Crystal, Space group, Case, Method, Remark, Result, measured
CrMn₂, "P3̄m1, No. 164", -, DFT-r2SCAN, -, plasma energy 4.04 eV; square root of the mean-square Fermi velocity 3.67 ×10⁵ m/s; ρλ 11.7 ×10⁻¹⁶ Ω m²; minimum plasma frequency 3.80 eV; ħω_p (max) 4.15 eV; resistivity–mean free path product along the best axis 10.9 ×10⁻¹⁶ Ω m², -
ZnCdSb₂P₂, "Pm, No. 6", 1:1 superlattice, DFT-r2SCAN, -, volume per atom 22.0 A^3/atom, -
PdCu₂Zn₄, "I4/mmm, No. 139", -, DFT-r2SCAN, -, avg. Bader vol. (Pd) 17.9 Å3; avg. Bader vol. (Cu) 13.5 Å3; avg. Bader vol. (Zn) 13.8 Å3, -
B20 cobalt monosilicide, -, -2.4% strain applied along the [110] axis, DFT-PBEsol, without LO-TO splitting, highest-frequency Γ mode without LO–TO splitting 453 cm^-1, "unstrained CoSi (B20 cubic, P213): highest zone-centre phonon 423.4 cm⁻¹ (single crystal, 40 K, inelastic neutron scattering)"
LiTlCdTe₂, "C2/m, No. 12", -, r2SCAN+rVV10, -, DOS-weighted average of E − E_VBM over occupied Te 5s states -10.48 eV; number of electrons in occupied 5p states per Te atom 4.9; DOS-weighted average of E − E_VBM over occupied Te 5p states -1.74 eV, -
Ba₄PdTaO₈, "Cmmm, No. 65", -, DFT-r2SCAN, elastically unstable, volumetric mass density 7.10 g cm⁻³, -
triple perovskite NaBa₃Os₂O₉, -, -, DFT-r2SCAN, -, D(E_F) 0.31 per eV per atom, -
HfFeNi4, F-43m, -, DFT-r2SCAN, -, Hf-projected spin moment magnitude from a calculation with spin-orbit coupling 0.18 μB; Fe-projected spin moment magnitude from a calculation with spin-orbit coupling 3.24 μB; Ni-projected spin moment magnitude from a calculation with spin-orbit coupling 0.43 μB; net spin moment μ_S from a spin-orbit calculation 4.22 μB per formula unit, -
Al₂O₃(011̄2) (R3̄c) covered by SrCaSn(100) (Pnma), -, -, r2SCAN+rVV10 with HSE06 band edges, -, valence band offset E_v(SrCaSn) − E_v(Al₂O₃) 5.37 eV; conduction band offset E_c(SrCaSn) − E_c(Al₂O₃) -2.20 eV, -
tetragonal perovskite barium titanate, -, Ru_Ba, DD-RSH-CAM, "further charges may be stable; By its imaginary polar vibration the perfect crystal would distort at 0 K, and these numbers are for the undistorted form", "zero-phonon line (ZPL) for hole capture at q = 0 2.80 eV; relaxation energy E_rel (hole capture, initial charge 0) 1.00 eV; ⟨ħω⟩ (h⁺ capture, initial q = 0) 67 meV; Huang–Rhys factor (lower bound) for hole capture in the 0 charge state 14.8; classical hole capture barrier from the configuration coordinate diagram (initial charge 0) 0.81 eV; photoluminescence peak energy for radiative recombination of a valence-band hole with the defect in charge state 0 1.80 eV", -
SrAl₂Te₄, "P4/nbm, No. 125", -, DFT-HSE06, -, theoretical band gap 2.16 eV, -
Fr2HfH6, P-3m1, -, DFT-r2SCAN, doubtful, CBM effective mass 1.25 mₑ, -
GdCd4O(BO3)3, Cm, -, r2SCANh, -, theoretical band gap 3.51 eV, -
Y3Al3Si2, Cmcm, -, DFT-r2SCAN, -, V_zz(Si) 1.70 ×10²¹ V/m²; EFG asymmetry parameter η at the Si site 0.06, -
yttrium tantalate, "Pmn2₁, No. 31", -, vdW-DF3-opt2, -, theoretical band gap 3.34 eV, YTaO4 (phase not stated): optical gap 5.0 eV (luminescence excitation spectrum)
K₃HoSi₂O₇, "P6₃/mcm, No. 193", -, DFT-HSE06, 4f levels left out, theoretical lowest direct bandgap 5.35 eV, -